Calculated properties

DFT-r2SCAN gives PtIn<sub>6</sub>Ge<sub>2</sub>O<sub>9</sub> in Fm-3m, #225 a density ρ of 7.56 g/cm^3, a formation energy with respect to competing phases of -27 meV atom⁻¹ and a cohesive energy (E<sub>coh</sub>) of 4.59 eV atom⁻¹.
Measurements on CdTiO3 (R-3) find a highest zone-centre phonon of 694 cm⁻¹ (powder, Raman spectroscopy). DFT-PBEsol gives ilmenite cadmium titanate in R-3, #148 (remark: without LO-TO splitting) a maximum zone-center phonon frequency (no LO-TO splitting) of 675 cm-1.
As measured, unstrained LiCl (NaCl structure, Fm-3m) has a band gap of 9.4 eV. GW (G0W0@LDA) gives rock-salt LiCl in Fm-3m (+1.2% biaxial strain in the (001) plane) a calculated min. direct gap of 9.088 eV.
DFT-PBE gives W2BSi in P-6m2 a DOS near E<sub>F</sub> (about ±0.2 eV) of 0.621 states/eV per atom and a Fermi-surface average of v<sub>F</sub> of 3.602 10⁵ m/s.
RPBE predicts that HfPtS<sub>2</sub>Te<sub>2</sub> in Pm, #6 has a DOS near E<sub>F</sub> (about ±0.2 eV) of 0.182 states/eV per atom.
When NiSb (P63/mmc) is measured, the density is 8.74 g/cm³ (breithauptite, X-ray density). DFT-r2SCAN gives breithauptite (nickel antimonide) in P6<sub>3</sub>/mmc, #194 a density ρ of 8.75 g/cm^3, a cohesive energy (E<sub>coh</sub>) of 3.85 eV atom⁻¹ and a N(E<sub>F</sub>) of 0.43 per eV per atom.
r2SCAN+U+rVV10 gives Cs<sub>2</sub>VCl<sub>6</sub> (cesium vanadium chloride) in I4/mmm, #139 a density ρ of 3.40 g/cm^3.
DFT-PBE gives β′-TaRu a magnetic moment of 0.00 Bohr magnetons per atom.